DFT results

1. tetragonal MgZr3Ti2 (P4/mmm): HSE06 hybrid DFT theoretical E_g 0.00 eV
2. spinel CoCr2O4 (Fd-3m), (100)-oriented surface: the study of adsorption in HSE06 (starting from r2SCAN's structures) HSE06 adsorption energy of H2O -1.62 eV
3. tetragonal Zn2OS (I-42d), Li at the Zn position (Li_Zn): HSE06 hybrid DFT (remark: further charges may be stable) trap level E_t − E_v (-/0) 0.43 eV, trap depth E_c − E_t (-/0) 2.12 eV
4. rhombohedral Ge7S3Se4 (R3m): optPBE-vdW conduction-band effective mass 0.16 m_0
5. VRuGe (P-3m1): r2SCAN meta-GGA average volume per atom 13.6 Å3/atom
6. hexagonal ordered AlSb0.5As0.5 (P-6m2), SL with (m, n) = (1, 1): PET-OMAD-S (machine-learned potential) elastic Debye temperature θ_D 250.6 K
7. tr3-CaSi2: r2SCAN meta-GGA spectral reflectance R(λ) at 450 nm 47 %, spectral reflectance R(λ) at 550 nm 43 %, spectral reflectance R(λ) at 633 nm 39 %, spectral reflectance R(λ) at 650 nm 39 %
8. monoclinic Ca2CrO3(PO4) (Cm): r2SCAN+U and HSE06 position of the strongest infrared absorption band 768 cm⁻¹, band strength A of the most intense IR absorption 1372 km/mol, infrared intensity sum 9616 km/mol, frequency of the highest polar LO mode 1130 cm⁻¹
9. Y3RhZn (Fmmm): r2SCAN meta-GGA N(E_F) 0.51 per eV per atom
10. HgWF6 (R-3m): r2SCAN meta-GGA (remark: doubtful) conduction-band effective mass 5.25 m_0
11. orthorhombic ordered Hf0.25Zr0.5Ti0.25N (Pmm2): rev-vdW-DF2 electronic DOS in a window of about ±0.2 eV centered on the Fermi energy 0.296 states/eV per atom
12. Ti2V2Mo6ZnGe3C8 (Aem2): r2SCAN meta-GGA shear modulus μ 145 GPa, Young modulus 361 GPa
13. monoclinic Sr2CoSbO6 (C2/m): r2SCAN+U crystallographic density D_x 6.06 g/cc
14. orthorhombic ordered Al0.8Ga0.2N (Immm): SevenNet-0 (machine-learned potential) lowest ω_opt(Γ) (< 0 if imaginary) 168.3 cm⁻¹
15. beta-Al2TiO5 (Cmcm), Pd at the Ti position (Pd_Ti), substituted fraction x = 1/6: GW (G₀W₀@r2SCAN) theoretical largest E_g near the Fermi energy 3.591 eV, theoretical highest occupied to lowest unoccupied eigenvalue gap 3.591 eV
16. rhombohedral Ru3AgCo3 (R3m): r2SCAN meta-GGA net spin moment 1.18 Bohr magnetons per atom
17. diopside (CaMgSi2O6) (C2/c), (110)-oriented surface: G₀W₀@r2SCAN, with the vacuum from r2SCAN (remark: about 0.9 eV more on a face of like energy) surface one-shot GW electron affinity at the most stable facet 1.13 eV, IP (G0W0, most stable surface) 9.66 eV
18. GeSiAsP (P3m1): r2SCAN+rVV10 theoretical E_g 0.34 eV
19. triclinic CuWNO6 (P-1): r2SCAN+rVV10 formation energy per atom -1.27 eV/atom
20. orthorhombic ZnBeS2 (Pmn2_1): r2SCAN meta-GGA average vibrational frequency of the zinc atoms 158 cm⁻¹, average vibrational frequency of the beryllium atoms 475 cm⁻¹, average vibrational frequency of the sulfur atoms 288 cm⁻¹
21. cubic RaHfO3 (Pm-3m): r2SCAN meta-GGA shear modulus μ 108 GPa, Young modulus 267 GPa
22. orthorhombic Ni2PtCu (Cmmm): r2SCAN meta-GGA N(E_F) 0.85 per eV per atom
23. Ga4BAs5 (I-4m2), +2% uniaxial strain along [100], other dimensions held: r2SCAN meta-GGA lowest ω_opt(Γ) (< 0 if imaginary) 65.39 cm⁻¹
24. cubic La2ZnGa (Fm-3m): r2SCAN meta-GGA La 5d partial density of states at the Fermi level per eV per La atom 1.40, La 4f partial density of states at the Fermi level per eV per La atom 0.12, Zn 3d partial density of states at the Fermi level per eV per Zn atom 0.015, Ga 4s partial density of states at the Fermi level per eV per Ga atom 0.035, Ga 4p partial density of states at the Fermi level per eV per Ga atom 0.40
25. monoclinic FeOF (P2_1/c): r2SCAN+U stiffness coefficient c44 56.9 GPa, stiffness coefficient c55 41.1 GPa, stiffness coefficient c66 66.0 GPa, stiffness coefficient c15 8.9 GPa, stiffness coefficient c25 20.5 GPa, stiffness coefficient c35 34.4 GPa
26. tetragonal K4PuF10 (I4/m): r2SCAN meta-GGA formation energy per atom -3.04 eV/atom
27. amorphous germanium-arsenic-antimony-tellurium (22 at.% Ge, 18 at.% As, 21 at.% Sb and 39 at.% Te): r2SCAN with HSE06's shift (remark: a learned potential made the glass; this method failed a lab check: Tauc gap, between like materials) theoretical Tauc band gap 0.529 eV
28. CuPt-ordered GaP0.5As0.5, neutral Ga-on-P antisite (Ga_P), calculated in a cell of 28 atoms: DFT (PBEsol) theoretical largest E_g near the Fermi energy 0.709 eV, theoretical highest occupied to lowest unoccupied eigenvalue gap 0.000 eV [observed: undoped GaP0.5As0.5 (alloy, F-43m): band gap 2.0 eV (300 K)]
29. trigonal K2Cr2HAsO10 (P3_2): r2SCAN meta-GGA effective hole mass parallel to the ab plane 28 m_0
30. orthorhombic YAlSn (Cmcm): r2SCAN meta-GGA shear modulus μ 40.4 GPa, Young modulus 102 GPa, Poisson ratio 0.26, crystallographic density D_x 5.50 g/cc, bulk modulus of elasticity 71.2 GPa, Ranganathan–Ostoja-Starzewski anisotropy index 0.78
31. tetragonal MnFe3 (I4/mmm): DFT (PBEsol) (remark: doubtful) lattice constant a 3.431 Å, unit-cell parameter c 6.992 Å, crystallographic density D_x 8.977 g/cc, average nearest-neighbor distance 2.426 Å, minimum atomic pair distance r_min 2.426 Å
32. orthorhombic LaRh2Pd3 (Cmmm): r2SCAN meta-GGA interband imaginary permittivity ε″ at 0.5 eV 78, interband imaginary permittivity ε″ at 0.75 eV 45, interband imaginary permittivity ε″ at 1 eV 35, interband imaginary permittivity ε″ at 1.25 eV 35, interband imaginary permittivity ε″ at 1.5 eV 30, interband imaginary permittivity ε″ at 2 eV 24